{"formula": "Cr2TeO6", "sg": "P42/mnm", "xc": "PBEsol, at 300 K with vibrations", "PBEsol volume at room temperature including vibrational effects [Å³/atom]": 10.43, "observed": "volume 10.35 Å³/atom (diffraction)"}
{"formula": "bismuth manganese oxide (BiMn3O8)", "sg": "#212", "xc": "r2SCAN+U", "band gap pressure coefficient [meV/GPa]": 0.6, "calculated ∂Eg/∂(ln V) [eV]": -0.06, "calculated slope of the minimum direct gap vs. ln(V/V0) [eV]": -3.72, "relative change in magnetic moment per unit volumetric strain, (dM/M)/(dV/V)": 0.57, "hydrostatic bulk modulus [GPa]": 97.1}
{"formula": "Ti2Fe4GaAl", "sg": "P4/mmm", "xc": "r2SCAN", "magnetic moment at the Al site [μB]": -0.03}
{"formula": "ScOF", "sg": "Pmmn", "xc": "r2SCAN+rVV10", "average QTAIM atomic volume of Sc [Å^3]": 8.4, "average QTAIM atomic volume of O [Å^3]": 12.9, "average QTAIM atomic volume of F [Å^3]": 13.1}
{"formula": "gold zinc germanide (Au12Zn6Ge)", "sg": "#148", "xc": "r2SCAN", "Fermi-level DOS projected onto Au 5d orbitals (per eV per Au atom)": 0.072, "Fermi-level DOS projected onto Zn 3d orbitals (per eV per Zn atom)": 0.005, "Fermi-level DOS projected onto Ge 4s orbitals (per eV per Ge atom)": 0.080, "Fermi-level DOS projected onto Ge 4p orbitals (per eV per Ge atom)": 0.50}
{"formula": "gallium aluminum arsenide (GaAl2As3)", "sg": "#119", "case": "under 2 GPa", "xc": "PET-MAD-S 1.6+D3(BJ) (machine-learned potential)", "atomic volume [Å³/atom]": 21.9}
{"formula": "Hg4 S2 Se1 Te1", "sg": "#12", "case": "at the lattice parameters of Pb4S2SeTe", "xc": "r2SCAN", "remark": "doubtful: a control may not isolate what it is meant to, or may not be quite as described", "DOS within ~0.2 eV of EF [states/eV per atom]": 0.249}
{"formula": "V2RuIr5", "sg": "Pbam", "xc": "r2SCAN", "nearest-neighbour bond length d(V–Ir) [angstrom]": 2.65, "nearest-neighbour bond length d(V–Ru) [angstrom]": 2.66, "NN Ir–Ir separation [angstrom]": 2.69}
{"formula": "NaBa3RuO6", "sg": "R-3c", "xc": "r2SCAN + spin-orbit coupling", "m_orb(O) for M ∥ c [μB]": 0.003, "orbital moment of O for a-axis magnetisation [μB]": 0.003}
{"formula": "thallium silver beryllium bromide (TlAgBeBr4)", "sg": "#11", "xc": "r2SCAN+rVV10", "calculated band gap [eV]": 3.52}
{"formula": "platinum(IV) selenide", "sg": "#164", "xc": "BLYP", "remark": "it relaxed far from the starting structure", "top Γ-point phonon frequency ν_max with the long-range dipole-dipole (LO-TO) correction [1/cm]": 210}
{"formula": "intermetallic MgCoGa2", "sg": "#139", "xc": "r2SCAN+rVV10", "elastic shear modulus [GPa]": 56, "elastic modulus (E) [GPa]": 139}